EuBeBF$_{7}$ (R3m) was studied in r²SCAN, where its density equals 4.01 g/cm³, its energy above competing phases equals 113 meV/atom and its cohesive energy equals 5.29 eV/atom. Within r2SCAN+rVV10, OsCs$_{2}$ONI$_{5}$ (I4mm) is found to have an energy above competing phases of 64 meV/atom. Within vdW-DF-cx, Si(BO3)Cl (P-1) is found to have an exfoliation energy of 12.7 meV/Å². rutile SnO$_{2}$ (P4$_{2}$/mnm) (+1% strain applied along the [001] axis) was studied in PET-MAD-S 1.6 (machine-learned potential), where its lowest optical phonon at the zone centre (negative if imaginary) equals 122.4 cm⁻¹, its mean lattice thermal conductivity at 300 K equals 41.85 W/(m K), its lattice thermal conductivity across the c axis at 300 K equals 35.55 W/(m K), its lattice thermal conductivity along the c axis at 300 K equals 54.44 W/(m K) and its mean lattice thermal conductivity at 300 K with a single isotope of each element equals 44.21 W/(m K). When unstrained SnO2 (P42/mnm) is measured, the thermal conductivity is 30.3 W/(m K) (ceramic, 311 K, 98% SnO2, bulk density 6.62 g/cm3). When unstrained SnO2 (rutile, P42/mnm) is measured, the thermal conductivity is 55 W/(m K) (in the basal plane). When unstrained SnO2 (tetragonal, P42/mnm) is measured, the thermal conductivity is 51.4 W/(m K) (single crystal, along c, 298 K, laser flash). Within r²SCAN, BeB$_{2}$ (P6$_{3}$mc) is found to have a volume of 6.5 Å³/atom. ordered InSb$_{0.25}$As$_{0.75}$ (I$\bar{4}$2m) was studied in r2SCAN+rVV10, where its density equals 5.64 g/cm³, its energy above competing phases equals 12 meV/atom and its cohesive energy equals 3.13 eV/atom. BiCdPt (F$\bar{4}$3m) was studied in PBEsol, where its resistivity at 300 K equals 12.0 μΩ cm. Within r2SCAN with spin-orbit coupling, SnGaBaH (P3m1) is found to have a spin splitting at the conduction edge in r2SCAN of 0.000 meV, a spin splitting at the valence edge in r2SCAN of 0.000 meV, a Rashba coefficient of the conduction edge in r2SCAN of 0.02 eV Å, a Rashba coefficient of the valence edge in r2SCAN of 0.00 eV Å and a valley splitting of the valence edge in r2SCAN of 0.000 meV. Within PBE, FeLiPO$_{4}$ (Fdd2) (FM state) is found to have a volume of 10.7 Å³/atom. Experimentally, FeLiPO4 (Pnma) has a volume of 10.41 Å³/atom (293 K, diffraction). Within r²SCAN, NiTaP (Pnma) is found to have a share of sunlight that a flat surface absorbs of 46 %, a plasmonic quality −ε1/ε2 at 450 nm of 0.00, a reflectance at 450 nm of 45 % and a contrast of the reflectance between polarisations at 450 nm of 7 points. Ga$_{3}$PtMn$_{5}$ (C2/m) was studied in r²SCAN, where its largest atomic moment equals 3.82 μB, its magnetisation equals 0.00 T, its size of the spin polarisation at Fermi level equals 0.0 % and its lead of parallel spins over the best other order equals -60 meV per magnetic atom. Within PBEsol, B$_{3}$N$_{2}$P (Imm2) is found to have a lowest optical phonon at the zone centre (negative if imaginary) of 356.6 cm⁻¹, a mean lattice thermal conductivity at 300 K of 186.9 W/(m K) and a mean lattice thermal conductivity at 300 K with a single isotope of each element of 208.9 W/(m K). Ag3Ni2F7 (I4/mmm) was studied in r2SCAN+U, where its density equals 6.14 g/cm³ and its energy above competing phases equals 30 meV/atom. Within r²SCAN, MgTiIr2 (Fm-3m) is found to have a density of 13.02 g/cm³ and a cohesive energy of 6.02 eV/atom. Cu$_{2}$BaS$_{2}$ (Pnma) was studied in r2SCAN+rVV10, where its formation energy equals -1.14 eV/atom. rock-salt LaTe was studied in PBE, where its density of states within about 0.2 eV of the Fermi level equals 0.607 states/eV per atom and its mean Fermi velocity equals 7.885 10⁵ m/s. The (100) surface of AlIn$_{2}$Sb$_{3}$ (I$\bar{4}$m2) (film thickness 6.9 Å) was studied in r²SCAN, where its surface ionization energy equals 4.88 eV. Within r²SCAN, GaAuY (P6$_{3}$/mmc) is found to have a density of states within about 0.2 eV of the Fermi level of 0.413 states/eV per atom. B2 RuHf (Pm$\bar{3}$m) was studied in r²SCAN, where its volume equals 16.9 Å³/atom. Measurements on RuHf (Pm-3m) find a volume of 16.90 Å³/atom (diffraction). Sn$_{2}$LiSe$_{3}$ (C2/m) was studied in r2SCAN+rVV10, where its magnetic moment equals 0.00 μB/atom. Within PET-OMAD-S (machine-learned potential), BaMg2Bi2 (P-3m1) is found to have a bulk modulus of 32 GPa. ZnBeS$_{2}$ (P$\bar{4}$m2) was studied in HSEsol, where its calculated band gap equals 3.97 eV. Within HSE06, Li$_{5}$KSe$_{3}$ (Amm2) is found to have a calculated band gap of 3.67 eV. Ta2ReCo (Fm-3m) was studied in r²SCAN, where its magnetic moment equals 0.42 μB/atom. Within r2SCAN+rVV10, MgBiPo (R-3m) is found to have a volume of 35.5 Å³/atom. CsAlSiO4 (P31c) (gap: HSE06, wavelength: 589, thickness: 500) was studied in r²SCAN, where its calculated Kane energy of the transition across the least direct gap equals 0.00 eV. Within HSE06, Mg2ZnPN (P4/mmm) is found to have a calculated least direct gap of 1.17 eV, a density of 3.78 g/cm³ and an energy above competing phases of 187 meV/atom. Within r2SCAN+D4, averaged at 300 K, BiSI (Pmmn) is found to have a mean hole mass of 0.55 mₑ. Within PET-MAD-S 1.6+D3(BJ) (machine-learned potential), a freestanding sheet of ordered W$_{0.5}$Mo$_{0.5}$Se$_{2}$ (Pmmn) (2 layers thick) is found to have a cleavage energy of 0.45 J/m2. KN3 (P4/mmm) was studied in r²SCAN, where its formation energy equals -0.17 eV/atom. In the lab, KN3 (I4/mcm) shows a formation enthalpy of -0.33 kcal/mol. Within LDA, AgCuBr$_{2}$ (R3m) (-2% strain applied along the [0001] axis) is found to have a calculated smallest direct gap of 0.264 eV. AgTmTe2 (P3m1) was studied in r2SCAN+rVV10, where its density equals 7.18 g/cm³ and its energy above competing phases equals 37 meV/atom. When it is measured, the density is 7.93 g/cm³ (trigonal, CuScS2 type, X-ray).